Simulation summary

monoclinic tin mercury selenide (Sn5HgSe6) [C2/m, monoclinic] by PET-OMat-S (machine-learned potential) -> atomic volume 27.3 Å^3/atom
TaNb2Te5 [C2/m] by r²SCAN+rVV10 -> atomic volume 27.0 Å^3/atom
rhombohedral cesium potassium scandium chloride (CsK2ScCl6) [R3, rhombohedral] by r²SCAN+rVV10 -> atomic volume 33.0 Å^3/atom
monoclinic scandium rhodium silicide (Sc2RhSi2) [C2/m, monoclinic] by r2SCAN -> atomic volume 17.0 Å^3/atom
Ag2Br3Cl [Pm] by r²SCAN+rVV10 -> atomic volume 26.4 Å^3/atom
CsCoC4O4 [I-4], -1.5% biaxial strain in the (001) plane by PET-OMat-S (machine-learned potential) -> atomic volume 19.3 Å^3/atom
ZnHgSe2 [Cm] by HSE06 -> atomic volume 26.2 Å^3/atom
orthorhombic titanium ruthenium osmium phosphide (Ti6Ru5OsP6) [Amm2, orthorhombic] by r²SCAN+rVV10 -> atomic volume 13.6 Å^3/atom
monoclinic scandium rhodium cobalt silicide (ScRhCoSi2) [C2, monoclinic], +0.5% strain applied along the [100] axis by PET-OMat-S (machine-learned potential) -> atomic volume 14.7 Å^3/atom
corundum-type indium sulphide, +0.75% strain applied along the [0001] axis by HSE06 -> atomic volume 22.2 Å^3/atom; vs measured: unstrained In2S3 (R-3c): volume = 21.83 Å³/atom (diffraction)
monoclinic C13H11Cl2N2Sb [P21/m, monoclinic] by r²SCAN+rVV10 -> atomic volume 11.2 Å^3/atom
tetragonal intermetallic Ba4CuZn4 [P42/nmc, tetragonal] by r²SCAN+rVV10 -> atomic volume 31.6 Å^3/atom
CaZn2Al2 [P4/nmm] by r2SCAN -> atomic volume 19.2 Å^3/atom
tetragonal PuAsTe [P4/nmm, tetragonal] by r2SCAN -> atomic volume 25.7 Å^3/atom
rhombohedral intermetallic BaCa2MgAg4 [R-3m, rhombohedral] by r2SCAN -> atomic volume 27.3 Å^3/atom
triclinic K2NbBrCl6 [P1, triclinic] by r²SCAN+rVV10 -> atomic volume 33.5 Å^3/atom